At the r2SCAN+U level, Ba2YNi3O7 in Pmmm shows a volume of 13.3 Å³ per atom.
According to r²SCAN, ScNiCu in Cmcm has a volume of 14.5 Å³ per atom.
At the r²SCAN level, PuZn2P2 in P-3m1 shows a volume of 18.8 Å³ per atom.
At the r²SCAN level, Ca2Ni6P3 in P-62m shows a volume of 14.0 Å³ per atom.
According to MACE-MPA-0 (machine-learned potential), Cs2CdTiO4 in I-4 has a volume of 21.4 Å³ per atom.
According to PET-OMat-S (machine-learned potential), CuCo5 in Cmmm has a volume of 11.0 Å³ per atom.
At the r²SCAN level, LaPd5Ga2 in Immm shows a volume of 17.7 Å³ per atom.
According to r2SCAN+rVV10, C6H12ClNO3 in P21 has a volume of 8.5 Å³ per atom. In the lab, it shows a volume of 8.79 Å³/atom (90 K, diffraction).
At the r2SCAN+rVV10 level, ZrS3 in Cmcm shows a volume of 21.3 Å³ per atom.
According to r²SCAN, HoRh6Ge4 in P-6m2 has a volume of 15.3 Å³ per atom.
At the EAM (force field) level, TiTaCo in Fmmm ((010) in-plane biaxial strain of +1.5%) shows a volume of 15.8 Å³ per atom.
According to BLYP, Zn2RhAl3 in R-3m (10 GPa) has a volume of 15.2 Å³ per atom.
At the r²SCAN level, Y3CoGa3Ge2 in P-62m shows a volume of 19.1 Å³ per atom.
According to r2SCAN+U, CeCmZr2O7 in Imma has a volume of 14.0 Å³ per atom.
According to r²SCAN, BeP2 (beryllium diphosphide) in P21/c (10 GPa) has a volume of 14.8 Å³ per atom.
At the r²SCAN level, Ti4N3 in C2/m shows a volume of 10.8 Å³ per atom.